Calculated properties

r2SCAN meta-GGA run on hexagonal Sc5Pt9Si7 (P-6, #174) finished: (ρλ)_max (worst transport axis) = 103 ×10⁻¹⁶ Ω m²
r2SCAN meta-GGA run on Y3O2F5 (Pnma) finished: shear modulus of elasticity = 52.0 GPa, modulus of elasticity = 135 GPa, Poisson's ratio ν = 0.29, D_calc = 5.04 g/cm³, bulk modulus B = 109 GPa, A^U = 0.38
r2SCAN meta-GGA run on tetragonal Ba2Pd4AgSb3 (P-4m2, #115) finished: density of states at the Fermi level = 0.47 per eV per atom
PET-OMAD-S (machine-learned potential) run on orthorhombic HgCu2SiS2Se2 (Fmm2, #42) finished: volume per atom = 20.3 Å³ per atom
mBEEF run on Ba2ZnHgO4 (P2/m), 1 + 1 superlattice finished: calculated electronic band gap = 2.96 eV
r2SCAN+rVV10 run on tetragonal Zr2Ni(101)/tetragonal Bi2O2Te(101) stack finished: shortest interatomic distance across the interface = 1.91 Å
r2SCAN meta-GGA run on BaYPt2Ga2 (P-3m1) finished: C11 = 134 GPa, C12 = 76.5 GPa, C13 = 58.0 GPa, C33 = 84.6 GPa, C44 = 18.7 GPa, C14 = 2.4 GPa
r2SCAN meta-GGA run on orthorhombic CrCoIr2 (Amm2, #38) finished: volume per atom = 13.1 Å³ per atom
r2SCAN+rVV10 run on Rb2Sn3Br8 (C2/m) finished: E_above_hull = 69 meV atom⁻¹, cohesive energy (E_coh) = 3.00 eV per atom, D_calc = 3.89 g/cm³, SOC-corrected formation energy = -1.150 eV per atom
r2SCAN meta-GGA run on Ta5Nb4Pd (P4/mmm) finished: volume-normalised absorption cross-section of a small spherical particle in water over 400–700 nm = 16 μm²/μm³, volume-normalised absorption cross-section of a small spherical particle in water over 700–1350 nm = 3.5 μm²/μm³
r2SCAN meta-GGA run on tetragonal ordered CaSe0.5S0.5 (P4/mmm, #123), temperature: 600 K finished: lattice thermal conductivity along the a axis within a single 100 nm grain = 4.2 W m-1 K-1, κL ∥ b (within one 100 nm grain) = 4.2 W m-1 K-1, κL along c in a single 100 nm grain = 3.4 W m-1 K-1
r2SCAN+rVV10 shifted to the HSE06 gap run on monoclinic C3H8CaNO7P (P21, #4) finished: index of refraction at 25° to the a-axis for a wavelength of 589 nm = 1.57, n (λ = 589 nm, E at 10° to c) = 1.63, RI at 589 nm (along b) = 1.63
r2SCAN+rVV10 run on trigonal ordered SnS0.5Se0.5Te (P3m1, #156) finished: volume per atom = 27.6 Å³ per atom
r2SCAN+rVV10 run on monoclinic C8H8Cu2N8 (P21/c, #14) finished: mean atoms-in-molecules (AIM) charge on Cu = 0.76 e, mean atoms-in-molecules (AIM) charge on C = 0.80 e, mean atoms-in-molecules (AIM) charge on N = -1.12 e, mean atoms-in-molecules (AIM) charge on H = 0.13 e
r2SCAN+rVV10 run on S72Ag21Sb7 glass (remark: a learned potential made the glass) finished: isochoric specific heat capacity from harmonic phonons at 100 K = 0.277 kJ/(kg K), isochoric specific heat capacity from harmonic phonons at 150 K = 0.342 kJ/(kg K), isochoric specific heat capacity from harmonic phonons at 200 K = 0.380 kJ/(kg K), isochoric specific heat capacity from harmonic phonons at 250 K = 0.403 kJ/(kg K), isochoric specific heat capacity from harmonic phonons at 300 K = 0.418 kJ/(kg K), isochoric specific heat capacity from harmonic phonons at 400 K = 0.434 kJ/(kg K)
isotropic Eliashberg theory in r2SCAN run on cubic MgTi3N4 (Pm-3m, #221), spin-orbit: if heavy finished: superconducting critical temperature Tc from the isotropic Eliashberg equations = 3.0 K
PET-OMat-S (machine-learned potential) run on monoclinic BaVAs2O8 (C2/m, #12) finished: volume per atom = 15.4 Å³ per atom [observed: BaVAs2O8 (P21/c): volume = 13.99 Å³/atom (diffraction)]
DFT (PBEsol) run on trigonal LaPt2CuSi2 (P-3m1, #164) finished: c-axis resistivity–mean free path product = 18.69 10⁻¹⁶ Ω m²
HSE06 hybrid DFT run on Zn2SiSe4 (I-42m) finished: total magnetic moment per atom = 0.00 μB/atom
r2SCAN+SOC run on tetragonal ordered Cd0.5Zn0.5GeAs2 (I-4, #82), n-type carriers (remark: The undoped crystal's own electrons and holes change the coefficient by 10 μV/K or more up to 10¹⁸ per cm³ at 600 K and up to 10¹⁸ at 900 K, and the second set's often at heavier doping and lower temperature too. Those values hang on the gap, and on giving electrons and holes the same relaxation time. r2SCAN usually makes a gap too narrow. HSE06 gives these bands a gap of 0.69 eV) finished: Seebeck coefficient (1e+18 cm⁻³ doping, 300 K) = -95 uV/K, Seebeck coefficient (1e+19 cm⁻³ doping, 300 K) = -36 uV/K
r2SCAN+U run on UV2O6 (P42/mnm) finished: conduction-band density-of-states effective mass = 16 m_e, effective density of states at the conduction band edge at 300 K = 1.6e+21 cm⁻³, splitting between the lowest CB and the next like-spin CB = 0.00 eV, separation between the spin-up and spin-down conduction band minima = 0.27 eV, mh* = 3.5 m_e, density of states effective mass of holes = 5.7 m_e
PBEsol+SOC run on tetragonal HfVSi (P4/nmm, #129) finished: ħω_max = 49 meV
r2SCAN meta-GGA run on monoclinic La4Y2Ge3Se3 (Cm, #8) finished: D_calc = 5.775 g/cm³, average nearest-neighbor distance = 2.992 Å, lattice parameter along the a axis = 7.469 Å, lattice parameter b = 12.94 Å, c-axis lattice parameter = 7.497 Å, conventional unit cell angle β = 109.4 degrees
r2SCAN meta-GGA run on CsYFe4As4 (P4/mmm) finished: E_f = -0.50 eV per atom
a hydrogen-like model (on r2SCAN+rVV10's band mass) run on tetragonal ordered CdTe0.5Se0.25S0.25 (I-42m, #121), Mg in an interstitial position (remark: a hydrogen-like estimate) finished: donor energy level below the bottom of the conduction band = 0.01 eV, energy separation between the deepest defect level and the nearest band edge = 0.06 eV
DFT (PBEsol) run on ZnGa2SeSTe2 (P1) (remark: doubtful) finished: εs = 12.3
r2SCAN meta-GGA run on Nb12In3Sb (Pmmm), 121Sb Mössbauer spectrum finished: isomer shift (IS) at the Sb site relative to InSb = 3.19 mm/s, Sb quadrupole interaction eQV_zz = -0.23 mm/s, EFG Vzz (Sb) = 0.53 ×10²¹ V/m², η of the EFG at Sb = 0.54
r2SCAN meta-GGA run on film of crystalline Hf3MoN4 on Al2O3, interfacial oxygen 7 nm⁻² (remark: a learned potential made the glass; this method failed its lab check) finished: effective work function = 5.427 eV
r2SCAN meta-GGA run on Ni8As (I4/mmm) finished: (ρλ)_max (worst transport axis) = 9.18 ×10⁻¹⁶ Ω m², transport spin polarization Pt = 10 %
r2SCAN meta-GGA run on tetragonal Cs2Zn2As2Cl (I4/mmm, #139) finished: E_f = -0.95 eV per atom
r2SCAN meta-GGA run on orthorhombic potassium beryllium phosphate (KBePO4) (Pna21, #33) (remark: signs depend on the cell's orientation) finished: linear electro-optic coefficient r42 = -0.81 pm/V, linear electro-optic coefficient r23 = -0.77 pm/V, linear electro-optic coefficient r13 = 0.50 pm/V, linear electro-optic coefficient r33 = 0.39 pm/V, linear electro-optic coefficient r51 = 0.11 pm/V
r2SCAN meta-GGA run on tetragonal RbFeRhAs2 (I-4m2, #119) finished: total magnetic moment per atom = 0.00 μB/atom